DFT results

According to DFT-r2SCAN, Hf5GaSb3 (P63/mcm) has a C_V,m at 50 K of 86.4 J/(mol K), a C_V,m at 100 K of 164.7 J/(mol K), a C_V,m at 200 K of 206.1 J/(mol K), a C_V,m at 298 K of 216.0 J/(mol K), a C_V,m at 600 K of 222.3 J/(mol K) and a C_V,m at 1000 K of 224.1 J/(mol K).
According to PET-OMAD-S (machine-learned potential), chalcopyrite copper indium diselenide (CuInSe2) has a directionally averaged linear coefficient of thermal expansion (CTE) at 300 K of 6.849 ×10⁻⁶ K⁻¹, a Grüneisen constant γ at 300 K of 0.748, a molar heat capacity at constant pressure and 300 K of 96.12 J/(mol K) and a S at 298.15 K of 162.16 J/(mol K). In the lab, it shows a linear thermal expansion coefficient of 6.6 10⁻⁶/K and a standard entropy of 158.2 J/(mol K) (298.15 K, adiabatic calorimetry).
At the DFT-r2SCAN level, CuSb2 (#58) shows an E_hull of 88 meV/atom, a cohesive energy (E_coh) of 2.91 eV/atom, a DOS(E_F) of 0.42 per eV per atom, a bare linear specific-heat coefficient γ_b of 2.97 mJ/(mol K²), a crystal density of 7.36 g/cc and a spin-orbit-corrected formation energy per atom of 0.089 eV/atom.
At the DFT-r2SCAN level, Sr4Ba5 (#139) shows an E_hull of 2 meV/atom, a cohesive energy (E_coh) of 1.94 eV/atom, a DOS(E_F) of 0.75 per eV per atom, a bare linear specific-heat coefficient γ_b of 16.02 mJ/(mol K²) and a crystal density of 3.07 g/cc.
At the DFT-r2SCAN level, Cu3NiLa3 (#44) shows an E_hull of 16 meV/atom, a cohesive energy (E_coh) of 4.21 eV/atom, a DOS(E_F) of 0.79 per eV per atom, a bare linear specific-heat coefficient γ_b of 13.02 mJ/(mol K²) and a crystal density of 6.89 g/cc.
According to r²SCAN+rVV10, In2Ba5O2 (#12) has an E_hull of 61 meV/atom, a cohesive energy (E_coh) of 3.96 eV/atom, a DOS(E_F) of 0.42 per eV per atom, a bare linear specific-heat coefficient γ_b of 9.00 mJ/(mol K²) and a crystal density of 5.13 g/cc.
At the DFT-r2SCAN level, Rh4MgCa2Ge3 (#115) shows an E_hull of 16 meV/atom, a cohesive energy (E_coh) of 4.70 eV/atom, a DOS(E_F) of 0.37 per eV per atom, a bare linear specific-heat coefficient γ_b of 8.7 mJ/(mol K²) and a crystal density of 6.77 g/cc.
According to PBEsol+DMFT, CoMg2Ca (#63) (on the lattice of CaMg2Ir) has an electronic specific heat coefficient of 11.264 mJ/(mol K²).
According to DFT-r2SCAN, PtIr2Rh (#99) has an E_hull of 16 meV/atom, a cohesive energy (E_coh) of 6.35 eV/atom, a DOS(E_F) of 0.98 per eV per atom, a bare linear specific-heat coefficient γ_b of 9.28 mJ/(mol K²), a crystal density of 19.73 g/cc and a spin-orbit-corrected formation energy per atom of -0.012 eV/atom.
According to r²SCAN+rVV10, a-Ge–Sb–Te (42 at.% Ge, 27 at.% Sb and 31 at.% Te) (remark: a learned potential made the glass) has a vibrational entropy at 300 K of 5.32 k_B per atom and a phonon zero-point energy of 22.4 meV/atom.
According to DFT-r2SCAN, ScMn2Na3Se6 (#12) has an E_hull of 20 meV/atom, a cohesive energy (E_coh) of 3.67 eV/atom, a DOS(E_F) of 0.38 per eV per atom, a bare linear specific-heat coefficient γ_b of 10.7 mJ/(mol K²) and a crystal density of 4.40 g/cc.
At the DFT-r2SCAN level, RhZrSc4 (#123) shows an E_hull of 80 meV/atom, a cohesive energy (E_coh) of 4.85 eV/atom, a DOS(E_F) of 0.99 per eV per atom, a bare linear specific-heat coefficient γ_b of 13.98 mJ/(mol K²) and a crystal density of 4.74 g/cc.
According to r²SCAN+rVV10, MnAsTe4 (#10) has an E_hull of 62 meV/atom, a cohesive energy (E_coh) of 2.90 eV/atom, a DOS(E_F) of 0.53 per eV per atom, a bare linear specific-heat coefficient γ_b of 7.50 mJ/(mol K²), a crystal density of 6.40 g/cc and a spin-orbit-corrected formation energy per atom of -0.152 eV/atom.
At the a learned potential, harmonic, on a structure that the potential relaxed and DFT didn't level, NiCa2LiN2 (#47) shows an upper-to-lower edge frequency ratio of the lowest phonon band gap (machine-learning potential, 1 if no gap) of 1.03, a ZPE (MLIP) of 61.3 meV/atom and a MLIP vibrational entropy S_vib at 298 K of 123.0 J/(mol K).
According to DFT-r2SCAN, GaAuO2 (#166) has a phonon contribution to the entropy (T = 50 K) of 9.2 J/(mol K), a phonon contribution to the entropy (T = 100 K) of 27.6 J/(mol K), a phonon contribution to the entropy (T = 200 K) of 62.4 J/(mol K), a phonon contribution to the entropy (T = 298 K) of 91.2 J/(mol K), a phonon contribution to the entropy (T = 600 K) of 152.4 J/(mol K) and a phonon contribution to the entropy (T = 1000 K) of 201.6 J/(mol K).
According to DFT-r2SCAN, RuMg3 (#59) has an E_hull of 86 meV/atom, a cohesive energy (E_coh) of 2.86 eV/atom, a DOS(E_F) of 0.35 per eV per atom, a bare linear specific-heat coefficient γ_b of 3.28 mJ/(mol K²) and a crystal density of 4.20 g/cc.